Simulation summary

Calculations on WNbS$_4$ (space group #187) with rev-vdW-DF2 yield a volume of 19 Å³ per atom.
Calculations on Y2Au3Zn9 (space group Cmcm) with DFT-r2SCAN yield a volume of 17 Å³ per atom.
With DFT (LDA), we obtain for TaWV$_2$Ge$_2$ (space group #99) a volume of 14 Å³ per atom.
Calculations on MoPd$_4$ (space group #166) with DFT-HSE06 yield a volume of 15 Å³ per atom.
With DFT-PBEsol, we obtain for VW4Ge3 (space group I4/mcm) (+0.75% biaxial strain in the (001) plane) a volume of 15 Å³ per atom.
With DFT-PBEsol, we obtain for UH2O4 (space group Cmce) (+1% biaxial strain parallel to (100)) a volume of 11 Å³ per atom. In the lab, unstrained UH2O4 (Pbca) shows a volume of 12.59 Å³/atom (diffraction).
With DFT-r2SCAN, we obtain for CrSiAsO (space group #129) a volume of 18 Å³ per atom.
Calculations on Ba$_5$Sb$_2$Te (space group #62) with r2SCAN+rVV10 yield a volume of 42 Å³ per atom.
Calculations on TiV3Te8 (space group R-3m) with r2SCAN+rVV10 yield a volume of 27 Å³ per atom.
Calculations on Ca$_2$AuPd (space group #123) with DFT-HSE06 yield a volume of 23 Å³ per atom.
Calculations on ordered MgS$_{0.8}$Te$_{0.2}$ (space group #82) with SevenNet-0 (machine-learned potential) yield a volume of 25 Å³ per atom.
With MEAM (force field), we obtain for Mn2Ni5Co (space group P3m1) a volume of 11 Å³ per atom.
Calculations on ScAlTe$_2$ (space group #164) (superlattice, 4/4 stacking) with PET-OMat-S (machine-learned potential) yield a volume of 26 Å³ per atom.
Calculations on CaAgAs (space group #189) with DFT-r2SCAN yield a volume of 21 Å³ per atom. In experiments on it, the volume is 21.32 Å³/atom (diffraction).
Calculations on C$_{12}$H$_{24}$Cl$_4$CuN$_6$O$_8$S$_2$ (space group #2) with r2SCAN+rVV10 yield a volume of 10 Å³ per atom.
Calculations on HfRh$_6$Al$_5$ (space group #65) with DFT-r2SCAN yield a volume of 14 Å³ per atom.